DD-RSH-CAM with spin-orbit coupling run on Cd2ZnO3 (Imm2) finished: calculated band gap = 1.8 eV
HSE06 run on sodalite-type Ca₄Al₆O₁₃ finished: calculated band gap = 5.5 eV
PBEsol+D3 run on LiAuH₂ (R-3m) finished: calculated band gap = 0.0 eV
PBEsol+DMFT run on RhAl (P2₁3) finished: calculated band gap = 0.0 eV
PBEsol run on Nb₂MnIn (P4/mmm), biaxially strained by -1.5% in the (001) plane, cell otherwise fixed finished: calculated band gap = 0.0 eV
HSE06 run on NiW₀.₁₂₅Mo₀.₈₇₅O₄ (P2/c), random alloy finished: calculated band gap = 3.3 eV
HSE06 run on ScNbC₂ (R-3m) finished: calculated band gap = 0.0 eV
HSE06 run on C₂H₅FeN₂O₂S (P2₁/c) finished: calculated band gap = 3.4 eV
r²SCAN run on BaAu3In (Cmcm) finished: calculated band gap = 0.0 eV
HSE06 run on Li₃Er₃SnS₈ (R-3m) (remark: 4f levels left out) finished: calculated band gap = 1.7 eV
HSE06 run on Ag4TiS4 (I-42m) finished: calculated band gap = 2.2 eV
r²SCAN run on Na₂Mg₃H₈ (C2/m) finished: calculated band gap = 4.3 eV
r²SCAN run on K2MgTe2 (Ibam), on the lattice of K2CdTe2 finished: calculated band gap = 2.9 eV
HSE06 run on C₁₆H₁₅ (P-1) finished: calculated band gap = 1.4 eV
HSE06 run on B-type Dy₂Si₂O₇ (remark: 4f levels left out) finished: calculated band gap = 6.5 eV
PBEsol run on SrCu₂O₂ (I4₁/amd) finished: calculated band gap = 1.8 eV [experiment: band gap = 3.3 eV]
r²SCAN run on K₃CdNp₂O₉ (P-3m1) finished: calculated band gap = 0.0 eV
HSEsol run on Ca₂In₃GaTe₈ (Pm) finished: calculated band gap = 1.3 eV
HSE06 run on Mg₂Hg₃Te₄Se (I-4m2) finished: calculated band gap = 0.7 eV
AM05 run on Nb₂AlC MAX phase, uniaxially strained by +3.6% along [11-20], zero transverse strain finished: calculated band gap = 0.0 eV [experiment: unstrained Nb2AlC (P63/mmc): band gap = 0 eV (a metal, no gap)]
HSE06 run on SbAsSe3 (C2) finished: calculated band gap = 1.2 eV
PBE0 run on CsCaP (P4/nmm), at 8 GPa finished: calculated band gap = 3.3 eV
TASK run on tetragonal TlSe (I4/mcm), structure relaxed with r2SCAN+rVV10 finished: calculated band gap = 0.5 eV [experiment: band gap = 0.74 eV (298 K)]
r2SCAN+rVV10 run on Hf₃P₄ (P6₃mc) finished: calculated band gap = 0.0 eV